Computed values

Within DFT-HSE06, Bi₂InTaO₇ in Imma is found to have an ε∞ of 5.56, a refractive index n of 2.36, a birefringence magnitude of 0.044, a reflectance in the transparent region below the gap of 0.164 and an αe of 21.8 Å³ per formula unit.

Within DFT-r2SCAN, Na₁₀Be₄Si₄O₁₇ in P4̄3m is found to have an ε∞ of 2.45, an ε_ion of 5.18, a refractive index n of 1.56, a birefringence magnitude of 0.000, a reflectance in the transparent region below the gap of 0.049 and an αe of 29.7 Å³ per formula unit.

maricite-type sodium manganese phosphate was studied in DFT-HSE06, where its ε∞ equals 2.79, its refractive index n equals 1.67, its birefringence magnitude equals 0.016, its reflectance in the transparent region below the gap equals 0.063 and its αe equals 7.14 Å³ per formula unit. In experiments on NaMnPO4 (Pnma), the refractive index is 1.674 (natrophilite, at 589 nm, middle principal value).

Within DFT-HSE06, Mg3N2 in P63/mmc is found to have an ε∞ of 4.75, a refractive index n of 2.18, a birefringence magnitude of 0.135, a reflectance in the transparent region below the gap of 0.138 and an αe of 8.30 Å³ per formula unit. Experimentally, Mg3N2 (Ia-3) has a refractive index of 2.3 (film, at 886 nm, spectroscopic ellipsometry).

Within DFT-HSE06, half-Heusler TiPtSn is found to have an ε∞ of 16.7, a refractive index n of 4.09, a birefringence magnitude of 0.000, a reflectance in the transparent region below the gap of 0.368 and an αe of 11.9 Å³ per formula unit.

Cu3TaSe3S in R3m was studied in DFT-HSE06, where its ε∞ equals 5.78, its refractive index n equals 2.41, its birefringence magnitude equals 0.025, its reflectance in the transparent region below the gap equals 0.170 and its αe equals 26.1 Å³ per formula unit.

Co(H₃PO₄)₂(H₂PO₄)₂ in P1̄ was studied in DFT-HSE06, where its ε∞ equals 2.42, its refractive index n equals 1.56, its birefringence magnitude equals 0.066, its reflectance in the transparent region below the gap equals 0.047 and its αe equals 22.2 Å³ per formula unit.

Within DFT-r2SCAN, LaYZr₂O₇ in Imma (remark: has imaginary modes) is found to have an ε∞ of 4.41, a refractive index n of 2.10, a birefringence magnitude of 0.001, a reflectance in the transparent region below the gap of 0.126, an αe of 19.2 Å³ per formula unit and a highest polar LO phonon frequency of 677 1/cm.

K₂Ta₃Cl₉ in C2/m was studied in DFT-r2SCAN, where its ε∞ equals 3.53, its lowest Γ-point optical vibrational wavenumber equals 17 1/cm and its maximum zone-center phonon frequency with LO-TO splitting equals 332 1/cm.

Ag2GeTeO6 in R3 was studied in DFT-r2SCAN, where its ε∞ equals 4.38, its ε_ion equals 6.57, its refractive index n equals 2.09, its birefringence magnitude equals 0.005, its reflectance in the transparent region below the gap equals 0.125 and its αe equals 16.3 Å³ per formula unit.

Within r²SCAN+U and HSE06, LiNbO3-type FeScO₃ is found to have an ε∞ of 4.93, an ε_ion of 15.4, a refractive index n of 2.22, a birefringence magnitude of 0.066, a reflectance in the transparent region below the gap of 0.144 and an αe of 7.37 Å³ per formula unit.

Cs3PO4 in Pnma was studied in DFT-r2SCAN, where its ε∞ equals 2.70, its ε_ion equals 5.78, its refractive index n equals 1.64, its birefringence magnitude equals 0.011, its reflectance in the transparent region below the gap equals 0.059 and its αe equals 15.3 Å³ per formula unit.

Within DFT-r2SCAN, lead uranate (PbUO₄) in Pbcm is found to have an ε∞ of 5.51, an ε_ion of 28.9, a refractive index n of 2.35, a birefringence magnitude of 0.063, a reflectance in the transparent region below the gap of 0.162 and an αe of 13.2 Å³ per formula unit.

zinc silicate phase IV was studied in DFT-HSE06, where its ε∞ equals 3.04, its refractive index n equals 1.74, its birefringence magnitude equals 0.025, its reflectance in the transparent region below the gap equals 0.073 and its αe equals 7.78 Å³ per formula unit. Experiment gives Zn2SiO4 (rhombohedral, R-3) a size of the birefringence of 0.02. Experiment gives Zn2SiO4 (willemite, R-3) a refractive index of 1.7 (at 589 nm).

YAgTeSe in P2₁ was studied in DFT-HSE06, where its ε∞ equals 8.35, its refractive index n equals 2.89, its birefringence magnitude equals 0.130, its reflectance in the transparent region below the gap equals 0.236 and its αe equals 18.1 Å³ per formula unit.

Within DFT-HSE06, MgTi₂VO₆ in R3 is found to have an ε∞ of 6.79, a refractive index n of 2.61, a birefringence magnitude of 0.174, a reflectance in the transparent region below the gap of 0.198 and an αe of 16.2 Å³ per formula unit.

Mg₂Ga₂S₅ in P3̄m1 was studied in r²SCAN and r²SCAN+rVV10, where its ε∞ equals 5.16, its ε_ion equals 4.33, its refractive index n equals 2.27, its birefringence magnitude equals 0.047, its reflectance in the transparent region below the gap equals 0.151 and its αe equals 24.9 Å³ per formula unit.

Within r²SCAN+rVV10 and HSE06, C₃H₁₀Mn₂N₂Se₂ in Cmc2₁ is found to have an ε∞ of 3.51, an ε_ion of 1.25, a refractive index n of 1.87, a birefringence magnitude of 0.152, a reflectance in the transparent region below the gap of 0.092 and an αe of 23.7 Å³ per formula unit.

CuGa₅S₈ in P4̄2m was studied in DFT-HSE06, where its ε∞ equals 5.69, its refractive index n equals 2.38, its birefringence magnitude equals 0.029, its reflectance in the transparent region below the gap equals 0.167 and its αe equals 42.0 Å³ per formula unit.

BaAl₄S₇ in Pmn2₁ was studied in DFT-HSE06, where its ε∞ equals 4.47, its refractive index n equals 2.11, its birefringence magnitude equals 0.004, its reflectance in the transparent region below the gap equals 0.128 and its αe equals 35.4 Å³ per formula unit.

Within DFT-HSE06, Ba3Sb2O6 in P-1 is found to have an ε∞ of 3.67, a refractive index n of 1.92, a birefringence magnitude of 0.053, a reflectance in the transparent region below the gap of 0.099 and an αe of 25.2 Å³ per formula unit.

Bi₄FeAl₇O₁₈ in P2 was studied in DFT-HSE06, where its ε∞ equals 3.94, its refractive index n equals 1.99, its birefringence magnitude equals 0.070, its reflectance in the transparent region below the gap equals 0.109 and its αe equals 43.2 Å³ per formula unit.

silver hexafluoroantimonate (AgSbF₆) in Ia3̄ was studied in DFT-HSE06, where its ε∞ equals 2.28, its refractive index n equals 1.51, its birefringence magnitude equals 0.000, its reflectance in the transparent region below the gap equals 0.041 and its αe equals 8.18 Å³ per formula unit.

spinel MgSc₂Te₄ was studied in r²SCAN and r²SCAN+rVV10, where its ε∞ equals 8.34, its ε_ion equals 6.98, its refractive index n equals 2.89, its birefringence magnitude equals 0.000, its reflectance in the transparent region below the gap equals 0.236 and its αe equals 37.1 Å³ per formula unit.

BaSrMnO₄ in I4mm was studied in r²SCAN+U and HSE06, where its ε∞ equals 5.23, its ε_ion equals 27.9, its refractive index n equals 2.29, its birefringence magnitude equals 0.123, its reflectance in the transparent region below the gap equals 0.153 and its αe equals 13.5 Å³ per formula unit.

Ba2YO3F in P4/nmm was studied in DFT-r2SCAN, where its ε∞ equals 3.47, its refractive index n equals 1.86, its birefringence magnitude equals 0.023, its reflectance in the transparent region below the gap equals 0.091, its αe equals 14.0 Å³ per formula unit and its highest polar LO phonon frequency equals 617 1/cm.

Within DFT-HSE06, Ba2SnSe2S2 in P21/m is found to have an ε∞ of 4.96, a refractive index n of 2.23, a birefringence magnitude of 0.056, a reflectance in the transparent region below the gap of 0.145 and an αe of 29.2 Å³ per formula unit.

Within DFT-r2SCAN, KNaTiO₃ in C2/c is found to have an ε∞ of 3.12, an ε_ion of 7.34, a refractive index n of 1.77, a birefringence magnitude of 0.235, a reflectance in the transparent region below the gap of 0.077 and an αe of 8.45 Å³ per formula unit.

Within r²SCAN and r²SCAN+rVV10, Sc₂GeTe₄ in C2/m is found to have an ε∞ of 15.2, an ε_ion of 32.7, a refractive index n of 3.89, a birefringence magnitude of 0.338, a reflectance in the transparent region below the gap of 0.350 and an αe of 40.6 Å³ per formula unit.

Within DFT-HSE06, BaSc₂F₈ in C2/m is found to have an ε∞ of 2.55, a refractive index n of 1.60, a birefringence magnitude of 0.028, a reflectance in the transparent region below the gap of 0.053 and an αe of 11.0 Å³ per formula unit.

Within DFT-HSE06, GaBF₄ in Pnma is found to have an ε∞ of 2.32, a refractive index n of 1.52, a birefringence magnitude of 0.007, a reflectance in the transparent region below the gap of 0.043 and an αe of 6.12 Å³ per formula unit.

Within DFT-HSE06, Sr₆YRh(BO₃)₆ in R3̄ is found to have an ε∞ of 3.16, a refractive index n of 1.78, a birefringence magnitude of 0.040, a reflectance in the transparent region below the gap of 0.079 and an αe of 39.4 Å³ per formula unit.